First-principles data

PBEsol predicts that SrAgIn2Ge in I4mm has a lowest ω_opt(Γ) (< 0 if imaginary) of 65.83 cm-1, a ρab (phonon-limited, 300 K) of 11.89 uOhm cm, a phonon-limited electrical resistivity ρc at room temperature of 58.38 uOhm cm, an electron-phonon coupling strength λ of 0.269 and an electron mean free path at room temperature of 15.94 nm.
G0W0 with spin-orbit coupling predicts that xenotime yttrium orthophosphate has a calculated VBM–CBM gap of 9.25 eV. Measurements on it find an optical gap of 8.55 eV (powder, 7 K, exciton peak in VUV luminescence excitation spectrum).
r²SCAN+rVV10 gives Tl2SeOF4 in Cmcm an electric field gradient Vzz at Se of -50.2 ×10²¹ V/m², an electric field gradient asymmetry η at the selenium nucleus of 0.00, an electric field gradient Vzz at O of 14.8 ×10²¹ V/m², an electric field gradient asymmetry η at the oxygen nucleus of 0.01, a size of the O NMR quadrupolar coupling CQ of 9.19 MHz and a maximum oxygen nuclear quadrupole resonance (NQR) frequency of 2.76 MHz.
r2SCAN gives Sc6As2PS3 in C2/m an unscreened free-carrier plasma energy ħω_p of 4.47 eV, a lowest of the three principal unscreened plasma energies of 4.10 eV, a lowest plasmon energy ħω_pl of 18.57 eV, a percentage of solar radiation absorbed by an opaque slab of 55 %, a visible light transmission (VLT) through a 10 nm film of 55 % and a width of the photon-energy range with hyperbolic dispersion of 0.00 eV.
r2SCAN gives RbBeTiS3 in Cmcm a magnetic moment of 0.17 Bohr magnetons per atom.
HSE06 + SOC gives NaBaP in P-62m a σ/τ (undoped, 900 K) of 0.00026 ×10¹⁸ per Ω m s.
r2SCAN gives Mg11Ni4Sn9 in Cmmm an avg. Bader charge (Mg) of 1.52 e, an avg. Bader charge (Ni) of -1.50 e and an avg. Bader charge (Sn) of -1.20 e.
PET-MAD-S 1.6 (machine-learned potential) predicts that BaCuSi in P213 has a bulk modulus K of 57 GPa.
r²SCAN+rVV10 gives Cs2CaAg2(SCN)6·2H2O in P2_1/c a calculated VBM–CBM gap of 3.65 eV.
r²SCAN+U gives LaCrUO6 in P-31c an electric field gradient Vzz at La of -7.27 ×10²¹ V/m², an electric field gradient asymmetry η at the lanthanum nucleus of 0.00, a size of the La NMR quadrupolar coupling CQ of 36.2 MHz, a maximum lanthanum nuclear quadrupole resonance (NQR) frequency of 7.76 MHz, an electric field gradient Vzz at Cr of -0.44 ×10²¹ V/m² and an electric field gradient asymmetry η at the chromium nucleus of 0.00.
r²SCAN+rVV10 predicts that P63/mmc Co(0001) on R-3m PtCoO2(0001) has a work of separation (WoS) of 5.75 J m⁻², a minimum interfacial distance of 2.39 Å and a contact potential Vc of -0.0839 eV.
PBEsol gives Au2CuSn in Fm-3m (at 2 GPa) a density of states N(E) averaged over approximately EF ± 0.2 eV of 0.264 states/eV per atom and an average Fermi velocity of 9.414 10⁵ m/s.
HSE06 predicts that Co(PO4)(OH) in P-1 has a calculated VBM–CBM gap of 2.04 eV.
HSE06 gives C4H6ClN3Zn in P21/c a calculated VBM–CBM gap of 6.15 eV.
r2SCAN predicts that Zr3RhAu2Zn3 in P-62m has a G-modulus of 54.2 GPa, an elastic modulus of 144 GPa, a ν of 0.33, a calculated density of 10.2 g cm⁻³, a bulk modulus −V(∂P/∂V) of 136 GPa and an A^U of 0.36.
r²SCAN with hybrid band edges gives amorphous P0.6Mg0.4O1.9 on 4H-SiC (remark: a learned potential made the glass) a valence band discontinuity (barrier for holes from 4H-SiC into P0.6Mg0.4O1.9) of 2.449 eV.